Calculations on Cu with TPSS yield a DOS near E_F (about ±0.2 eV) of 0.293 states/eV per atom, a mean carrier speed at the Fermi energy of 11.10 10⁵ m/s, a Voigt–Reuss–Hill shear modulus of 62.14 GPa, a Young's modulus (Voigt–Reuss–Hill average) of 165.9 GPa, an elastic stiffness coefficient c11 of 208.7 GPa and an elastic stiffness coefficient c12 of 147.4 GPa. Measurements on it find a shear modulus of 48.3 GPa (fcc), a Young's modulus of 117 GPa (hard temper), a C11 of 168.7 GPa (fcc, 300 K, resonant ultrasound spectroscopy) and a C12 of 119.9 GPa (fcc, single crystal, 298 K, adiabatic).
With PBEsol, we obtain for Heusler LiIrGa₂ (remark: without LO-TO splitting) a maximum zone-center phonon frequency (no LO-TO splitting) of 384 1/cm.
With r2SCAN, we obtain for MgIn2F4 (I4/mmm) a magnetization M of 0.0 μB/atom.
Calculations on ScAuGe (P6₃mc, No. 186) with r2SCAN yield an average volume per atom of 19 Å^3/atom. As measured, it has a volume of 18.34 Å³/atom (diffraction).
With r²SCAN+rVV10, we obtain for La₂TeI₂ (R-3m, No. 166) a formation energy per atom of -1.7 eV per atom.
Calculations on HfNF (R-3m, No. 166) with r²SCAN+rVV10 (remark: without LO-TO splitting) yield a maximum zone-center phonon frequency (no LO-TO splitting) of 628 1/cm.
With revPBE+D3(BJ), we obtain for NaCl-type CaSe an average volume per atom of 25 Å^3/atom.
With the Bethe-Salpeter equation (on r²SCAN's bands), we obtain for Rb(AsF3)(BF4) (R3) (gap: G0W0) a S_1 exciton binding energy (BSE) of 3.027 eV, an energy offset ΔE of the lowest optically bright exciton from the lowest singlet state of 0.000 meV, an offset above S_1 of the lowest singlet exciton that is not optically dark of 0.000 meV, a total oscillator strength of the lowest bright exciton of 1.27 per nm³, a f_osc (first bright exciton, optimal polarization) of 3.8 per nm³ and an exciton singlet–triplet splitting of 2080.3 meV.
Calculations on Sc6Se2Te7 (C2/m) with r²SCAN+D3(BJ) (remark: doubtful) yield an effective mass of electrons of 0.54 m_0.
Calculations on MgPd (P4/mmm) with r2SCAN yield a formation energy per atom of -0.7 eV per atom.
Calculations on Cs₂Li₂TiSe₄ (P4₂/mcm, No. 132) with r²SCAN+rVV10 yield a B_0 of 21 GPa.
Calculations on anti-CdI2-type Ta₂C (-1.2% biaxial strain in the (0001) plane) with PBEsol yield a softest optical mode frequency at q = 0 (negative if unstable) of 130.0 1/cm, a phonon-limited basal-plane resistivity at 300 K of 15.22 micro-ohm cm, a ρ_ph(300 K) along c of 12.81 micro-ohm cm, an electron-phonon mass enhancement parameter λ of 0.178 and a conduction-electron mean free path at 300 K of 18.68 nm. When unstrained Ta2C (P-3m1) is measured, the resistivity is 49 μΩ cm (293 K).
Calculations on 4H-SiC grown at T = 1950 °C with anion share 1 and doped with Mg to 10^17 cm^-3 with r²SCAN yield a thermal ionisation energy of the acceptor of 0.268 eV and a thermodynamic supersaturation of -0.190 eV.
With GW (G0W0 from PBE), we obtain for zinc-blende InP (F-43m) (at 4 GPa) a computed electronic band gap of 1.5 eV. Experimentally, InP (zincblende, F-43m) at ambient pressure has a band gap of 1.42 eV (0 K).
Calculations on NO₃Br (P2₁, No. 4) with r²SCAN+rVV10 yield a computed electronic band gap of 2.7 eV.
Calculations on NaBaH₃ (R-3c, No. 167) with HSE06 yield a computed direct gap E_g^dir of 3.90 eV.
Calculations on Li₄SmTl₅ (P4/m, No. 83) with r2SCAN yield a formation energy per atom of -0.3 eV per atom.
Calculations on a neutral V_Se center (next to 3 Ga) in InGaSSe (P3m1, No. 156) (32-atom cell) with PBE0 yield a computed maximum gap around the Fermi energy of 1.171 eV and a computed energy gap between occupied and unoccupied states of 1.171 eV.
With r²SCAN+rVV10, we obtain for KCu₈Se₈ (Cmmm, No. 65) a formation energy per atom of -0.3 eV per atom.
With r2SCAN, we obtain for UNi₄B (P6/mmm, No. 191) a density of 10.98 g/cc, a formation energy ΔE_cp relative to the most competing phases of -32 meV/atom, a cohesive energy of 5.39 eV per atom and a density of states at the Fermi level of 0.62 per eV per atom.
Calculations on NbTiCN (P3m1, No. 156) with r2SCAN yield a formation energy per atom of -0.9 eV per atom.
With PBEsol, we obtain for GaInN₂ (I-42d, No. 122) a computed smallest valence-to-conduction band gap at the same k-point of 0.420 eV. As measured, In0.5Ga0.5N (alloy, wurtzite, P63mc) has a band gap of 1.75 eV (film, 295 K, optical absorption).
With r2SCAN, we obtain for Nb₆SnTe (Pm-3, No. 200) a ħω_p (minimum over directions) of 2.27 eV, a highest Drude plasma frequency along any direction of 2.27 eV, a root-mean-square band velocity at E_F of 3.37 10⁵ m/s, a ρλ product of 33.7 10⁻¹⁶ Ω m², a product of bulk resistivity and mean free path along the most favourable axis of 33.7 10⁻¹⁶ Ω m² and a worst-axis ρλ product of 33.7 10⁻¹⁶ Ω m².
With r2SCAN, we obtain for BaCaZr2O6 (Pmn21) a magnetization M of 0.0 μB/atom.